GW (G0W0@PBE) predicts that Ti$_{2}$Co$_{2}$SbAs (P-4m2) has a computed VBM–CBM gap of 1.39 eV. HSE predicts that Fe(OH)$_{2}$F (Cc) has a computed VBM–CBM gap of 4.21 eV. HSE gives GeSi$_{3}$As (P-3m1) a computed VBM–CBM gap of 0.60 eV. HSE gives SnBaTl2Se4 (I-42m) a computed VBM–CBM gap of 1.55 eV. GW (G0W0@PBE) predicts that InBN$_{2}$ (P-4m2) has a computed VBM–CBM gap of 1.54 eV. GW (G0W0@PBE) gives BeZn$_{2}$S$_{3}$ (P3m1) a computed VBM–CBM gap of 4.10 eV. r2SCAN+D3(BJ) predicts that W$_{2}$SeTe$_{3}$ (Pm) has a computed VBM–CBM gap of 0.00 eV. In the lab, BP (F-43m) shows a band gap of 2.2 eV (powder, optical spectroscopy). WC predicts that BP (P6$_{3}$/mmc) has a computed VBM–CBM gap of 0.00 eV. DD-RSH-CAM with spin-orbit coupling gives GaAlPoTe$_{4}$ (I-4) a computed VBM–CBM gap of 1.52 eV. DD-r2SCANH with spin-orbit coupling predicts that KLi$_{2}$SbS$_{4}$ (I-42m) has a computed VBM–CBM gap of 4.18 eV. HSE gives AcSbO4 (I41/a) a computed VBM–CBM gap of 4.42 eV. r²SCAN gives NbNi$_{2}$Be$_{3}$ (R3m) a computed VBM–CBM gap of 0.00 eV. GGA-PBEsol predicts that InGaSb$_{2}$N$_{4}$ (I-4) has a computed VBM–CBM gap of 0.00 eV. DFT-LDA predicts that TiHfCAs (P3m1) has a computed VBM–CBM gap of 0.00 eV. rev-vdW-DF2 gives ZrSnSe$_{4}$ (P-3m1) ((0001) in-plane biaxial strain of +1%) a computed VBM–CBM gap of 0.28 eV. HSE predicts that TiMoRu2As2 (P-4m2) has a computed VBM–CBM gap of 0.08 eV.